{"compound": "C14H10Br2CuN4", "space_group": "P2_1/c", "method": "r2SCAN+rVV10", "formation energy from the elements [eV atom⁻¹]": 0.0}
{"compound": "PbEu2SnTe4", "space_group": "P4/mmm", "method": "r2SCAN+rVV10", "formation energy from the elements [eV atom⁻¹]": -1.2}
{"compound": "ScSiTe3", "space_group": "P-31m", "method": "r2SCAN+rVV10", "formation energy from the elements [eV atom⁻¹]": -0.8}
{"compound": "Zr5HgIn4", "space_group": "P4/mmm", "method": "r²SCAN", "formation energy from the elements [eV atom⁻¹]": -0.4}
{"compound": "Cs3AuI2", "space_group": "I4/mmm", "method": "rev-vdW-DF2", "formation energy from the elements [eV atom⁻¹]": -1.3}
{"compound": "ZnGa2GeAsP3", "space_group": "Cm", "method": "r²SCAN", "formation energy from the elements [eV atom⁻¹]": -0.4}
{"compound": "manganese distannide (MnSn2)", "space_group": "Fddd", "measured": "MnSn2 (tetragonal, I4/mcm): formation enthalpy = -27.4 kJ/mol, or -0.0947 eV/atom (298 K)", "method": "r²SCAN", "formation energy from the elements [eV atom⁻¹]": 0.0}
{"compound": "Fe4Pt3Co", "space_group": "C2/m", "method": "GGA-PBEsol", "formation energy from the elements [eV atom⁻¹]": -0.1}
{"compound": "β-KBiSe2", "method": "vdW-DF-cx", "formation energy from the elements [eV atom⁻¹]": -0.8}
{"compound": "potassium triborate (KB3O5)", "space_group": "P2_1/c", "measured": "K2B6O10 (phase not stated): formation enthalpy = -1107.4 kcal/mol (polycrystal, 298 K, solution calorimetry)", "method": "PET-OMATPES (a learned potential that was trained on r2SCAN), at its own relaxed structure and not DFT's", "formation energy from the elements [eV atom⁻¹]": -2.6}
{"compound": "HfMoCN", "space_group": "P-6", "method": "GGA-PBEsol", "formation energy from the elements [eV atom⁻¹]": -0.6}
{"compound": "TlSbO2", "space_group": "Pbcm", "method": "GGA-PBEsol", "formation energy from the elements [eV atom⁻¹]": -1.1}
{"compound": "NaY2BiO6", "space_group": "R3", "method": "r²SCAN", "formation energy from the elements [eV atom⁻¹]": -2.5}
{"compound": "potassium tellurate (K2TeO4)", "space_group": "Fddd", "method": "r²SCAN", "formation energy from the elements [eV atom⁻¹]": -1.5}
{"compound": "MnP-type platinum silicide", "measured": "formation enthalpy = -120 kJ/mol (298.15 K)", "method": "PET-MAD (a learned potential that was trained on r2SCAN), at its own relaxed structure and not DFT's", "formation energy from the elements [eV atom⁻¹]": -0.7}
{"compound": "CaF2", "space_group": "Pnma", "measured": "CaF2 (Fm-3m): formation enthalpy = -1228 kJ/mol (298 K)", "method": "r²SCAN", "formation energy from the elements [eV atom⁻¹]": -4.2}
{"compound": "inverse perovskite Ba3SiO", "method": "r2SCAN+rVV10", "formation energy from the elements [eV atom⁻¹]": -1.4}
{"compound": "Cu2CoCrO4", "space_group": "P-3m1", "method": "r2SCAN+U", "formation energy from the elements [eV atom⁻¹]": -1.4}
{"compound": "Ti5TaAl2C4", "space_group": "P3m1", "method": "r2SCAN+SOC", "formation energy from the elements [eV atom⁻¹]": -0.9}
{"compound": "VMo5Sn2", "space_group": "P-4m2", "method": "TM", "formation energy from the elements [eV atom⁻¹]": -0.1}
{"compound": "Ba6IrP", "space_group": "P-31m", "method": "r2SCAN+rVV10", "formation energy from the elements [eV atom⁻¹]": -0.4}
{"compound": "BaCa3Te4", "space_group": "Pm-3m", "method": "GGA-PBEsol", "formation energy from the elements [eV atom⁻¹]": -1.6}
{"compound": "C9H11Cl3N2O5", "space_group": "P-1", "method": "r2SCAN+rVV10", "formation energy from the elements [eV atom⁻¹]": -0.4}
{"compound": "Pt2NbAl", "space_group": "P6_3/mmc", "method": "r²SCAN", "formation energy from the elements [eV atom⁻¹]": -0.9}